Simulation summary

cassiterite (SnO2), ε_biax = +4.5% in the (001) plane / rigid-ion Morse (force field) / V/N 12.8 Å3/atom; vs measured: unstrained SnO2 (P42/mnm): volume = 11.92 Å³/atom (diffraction)
RuPo2 (F-43m) / r2SCAN+rVV10 / heat of formation 0.05 eV/atom
CsCl-type LiAg (Pm-3m), +2% (110) biaxial strain, out-of-plane dimension fixed / DFT (r2SCAN) / electronic density of states near the Fermi level (within about 0.2 eV) 0.276 states/eV per atom / average electron speed at the Fermi level 10.74 10⁵ m/s / ħω_p (directional average) 7.537 eV / mean ρ_0 × λ over crystal directions 10.14 10⁻¹⁶ Ω m² / energy difference ΔE with respect to the unstrained lattice 3.629 meV atom⁻¹ / mean in-plane stress σ_∥ (positive = tensile) 1.793 GPa
GdPt6Si3 (P63/m) / DFT (r2SCAN) (remark: the magnetic order is undecided) / magnetic moment per atom 0.00 μB per atom
TlI-type TlBr / r2SCAN+rVV10 / V/N 32.7 Å3/atom; vs measured: TlBr (Pm-3m): volume = 31.52 Å³/atom (diffraction)
ThCuGa (P63/mmc) / DFT (r2SCAN) / calculated bandgap 0.00 eV
cubic BaBiO3 (Fm-3m) / r2SCANh / heat of formation -1.95 eV/atom
Tl4SnTeS2 (I4/mcm), ISPIN = 1 / DFT (r2SCAN) / heat of formation -0.36 eV/atom
NaLaMgSb2 (P21/m) / DFT (r2SCAN) / crystal density 4.60 g/cm³ / cohesion energy 3.32 eV/atom
NaTlS (P4/nmm) / r2SCAN+rVV10 / crystal density 5.79 g/cm³ / decomposition energy ΔE_d (compound minus competing phases) 59 meV atom⁻¹ / cohesion energy 2.97 eV/atom
SiCH2Br2 (Ama2) / r2SCAN+rVV10 / highest Γ-point phonon frequency without LO–TO splitting 3056 cm^-1 / Raman shift of the strongest line from 120 to 400 cm⁻¹ 344 cm^-1 / Raman scattering efficiency of the strongest peak in the 120–400 cm⁻¹ range 215.6 10⁻⁹ per cm and steradian / total Raman scattering efficiency in the 120–400 cm⁻¹ range (excluding LO modes) 355.9 10⁻⁹ per cm and steradian / integrated intensity of the strongest Raman peak between 120 and 400 cm⁻¹ relative to the whole spectrum 31 %
rock-salt TaC, ε_biax = +0.8% in the (001) plane / MACE-MPA-0 (machine-learned potential) / softest optical mode frequency at q = 0 (negative if unstable) 419.0 cm^-1